| Compound | Space group | Case | experimental value | Functional | Remark | Result |
|---|---|---|---|---|---|---|
| CaAl2O(BO3)2 | R-3c, #167 | (0001) surface plane, top layer half a layer of Ca, then O3B | - | r²SCAN | - | computed surface gap 4.12 eV |
| PbSnF4 | P4/mmm, #123 | - | - | DD-RSH-CAM with spin-orbit coupling | - | computed bandgap difference (lowest direct − fundamental, DD-RSH-CAM) 0.08 eV |
| PHF4 | P21/c, #14 | - | - | r2SCAN+rVV10 | - | distance between the nearest phosphorus and hydrogen atoms 1.38 Å; distance between the nearest phosphorus and fluorine atoms 1.54 Å |
| CaZn2(O2)(PO4)2 | C2/c | - | - | HSE | - | computed bandgap energy 3.45 eV |
| Tl3BiS3 | P21/m, #11 | - | - | r2SCAN with spin–orbit coupling | - | valence-band spin splitting Δv 0.00 meV; α (VB spin splitting) 0.00 eV Å; conduction-band spin splitting Δc 0.00 meV; spin-splitting strength α in the conduction band 0.00 eV Å |
| MnInWO6 | P42nm, #102 | - | - | r2SCAN+U | - | saturation magnetisation μ_0M_s 0.45 T |
| Ti3AsN2 | P63/mmc, #194 | - | - | r²SCAN | - | average partial charge on titanium by Bader partitioning 1.64 e; average partial charge on arsenic by Bader partitioning -1.20 e; average partial charge on nitrogen by Bader partitioning -1.86 e |
| K2BaSrI6 | R3, #146 | biaxial ε∥ = -0.5%, (0001) plane | - | r²SCAN | without LO-TO splitting | highest-frequency Γ mode without LO–TO splitting 119 1/cm |
| NaAgF3 | P21/c, #14 | - | - | r²SCAN | - | sodium electric field gradient (Vzz) 0.80 ×10²¹ V/m²; Na-site field-gradient asymmetry parameter 0.85; abs(CQ) for Na 2.02 MHz; position of the highest-frequency peak in the sodium NQR spectrum 1.12 MHz |
| La2RhIrB2N2 | P-4m2, #115 | - | - | r²SCAN | - | 5d-projected electron count per Ir site in the occupied bands 7.9; normalized first moment of the occupied Ir 5d projected density of states about EF -3.18 eV; 2p-projected electron count per B site in the occupied bands 2.1; normalized first moment of the occupied B 2p projected density of states about EF -4.69 eV; 2p-projected electron count per N site in the occupied bands 4.0; normalized first moment of the occupied N 2p projected density of states about EF -3.75 eV |
| Hf2TiAl | I4/mmm, #139 | (100) surface plane | - | r²SCAN | - | surface formation energy 1.84 J/m^2 |
| beta-Li3VO4 | - | - | - | r²SCAN | - | hole eff. mass (c direction) 4.4 m_0; hole mass along the a-axis 5.5 m_0; effective hole mass parallel to b 5.7 m_0 |
| Al3AsSb2 | I-4m2 | - | - | r²SCAN | - | volume per atom 27.2 Å3/atom |
| Pnma TiSi(001) on Pnma PdGe(111) | - | - | - | r2SCAN+rVV10 | - | work of separation 2.84 J/m^2; minimum interfacial distance 2.35 Å; work function difference (TiSi minus PdGe) -0.535 eV |
| Sr3GeN3 | R-3, #148 | p-type transport | - | r2SCAN with spin–orbit coupling | The undoped crystal's own electrons and holes change the coefficient by 10 μV/K or more up to 10¹⁹ per cm³ at 600 K and up to 10²⁰ at 900 K, and the second set's often at heavier doping and lower temperature too. Those values, of which some even have their sign reversed, hang on the gap, and on giving electrons and holes the same relaxation time. r2SCAN usually makes a gap too narrow. HSE06 gives these bands a gap of 0.79 eV | maximum power factor per unit relaxation time (PF/τ) at room temperature 12 ×10¹⁰ W/(m K² s); maximum power factor per unit relaxation time (PF/τ) at 600 K 24 ×10¹⁰ W/(m K² s); maximum power factor per unit relaxation time (PF/τ) at 900 K 29 ×10¹⁰ W/(m K² s) |
| HfPtAl | P-62m | - | - | r²SCAN | - | volume per atom 17.4 Å3/atom |
| CuV2(P2O7)2 | P21/c, #14 | - | - | r2SCAN+U | - | electron effective mass 13.00 m_0 |
| LiBaDyTe3 | Cmcm, #63 | - | - | r2SCAN+rVV10 | - | hole eff. mass (c direction) 0.28 m_0; hole mass along the a-axis 0.82 m_0; effective hole mass parallel to b 1.0 m_0 |
| Ag3NbTe2S2 | Cmm2, #35 | - | - | r2SCAN and r2SCAN+rVV10 | signs depend on the cell's orientation | linear electro-optic coefficient r51 -1.61 pm/V; linear electro-optic coefficient r33 1.19 pm/V; linear electro-optic coefficient r13 -0.36 pm/V; linear electro-optic coefficient r42 -0.23 pm/V; linear electro-optic coefficient r23 -0.01 pm/V |
| La2NiHfO6 | P21/c, #14 | - | - | r2SCAN+U | - | net spin moment 0.00 μB/atom |
| SmCuO2 | R-3m, #166 | - | volume = 16.51 Å³/atom (diffraction) | GGA-PBEsol | - | volume per atom 16.1 Å3/atom |
| TlNiFe2Cl8 | Cm, #8 | - | - | r2SCAN+U+rVV10 | - | volume per atom 25.3 Å3/atom |
| SrAgScTe3 | P21/m, #11 | - | - | r2SCAN+rVV10 | - | shear modulus 19.0 GPa; Young's modulus of elasticity 49.3 GPa; Poisson ratio 0.30; density ρ 5.89 g/cc; bulk modulus −V(∂P/∂V) 39.7 GPa; AU 2.4 |
| V4O5(AsO4)2 | P1, #1 | - | - | r2SCAN and HSE06 | signs depend on the cell's orientation | piezoelectric matrix element d11 (strain-charge form) -2.6 pC/N; piezoelectric matrix element d12 (strain-charge form) 1.9 pC/N; piezoelectric matrix element d13 (strain-charge form) 1.6 pC/N; piezoelectric matrix element d14 (strain-charge form) -4.6 pC/N; piezoelectric matrix element d15 (strain-charge form) 1.0 pC/N; piezoelectric matrix element d16 (strain-charge form) 4.0 pC/N |
| In7AlP8 | F-43m, #216 | H interstitial defect (H_i), growth conditions most conducive to defect formation | - | r2SCAN+rVV10 with HSE06 band edges | - | defect formation energy E^f for a mid-gap Fermi level 1.67 eV |
| Ti6ZnGa2 | C2/m | - | - | r²SCAN | - | imaginary part of the dielectric constant due to interband transitions at 3 eV 15; imaginary part of the dielectric constant due to interband transitions at 5 eV 7.2 |
| La2PdS3 | C2/c, #15 | - | - | r2SCAN+rVV10 | - | constant-volume specific heat capacity at 298 K 0.291 J/g·K |
| Cu3P | P6322 | - | - | HSE | - | lowest zone-center optical phonon frequency (negative if imaginary) -91.35 1/cm |
| La2Ni2Zn3Al | Cm, #8 | - | - | r²SCAN | - | unscreened Drude ħω_p 3.22 eV; lowest unscreened intraband plasma energy over electric-field directions 2.57 eV; ħω of the lowest plasmon 13.05 eV; percentage of solar radiation absorbed by an opaque slab 41 %; visible light transmittance of a 10 nm film 19 %; spectral width of the hyperbolic regime 0.00 eV |
| Pb2SeTe | P4/nmm, #129 | biaxial ε∥ = +2.4%, (001) plane | - | GFN1-xTB (tight binding) | - | lowest zone-center optical phonon frequency (negative if imaginary) -117.9 1/cm |
| Ag2ScInO4 | P-3m1, #164 | Sr-on-Ag substitution (Sr_Ag), assuming phase equilibrium with the bulk decomposition products | - | r2SCAN with HSE06 band edges | - | defect formation energy E^f for a mid-gap Fermi level 1.84 eV |
| Ra4HgSb | Cmmm, #65 | - | - | r2SCAN+D4 | - | largest site-resolved magnetic moment 0.06 μB |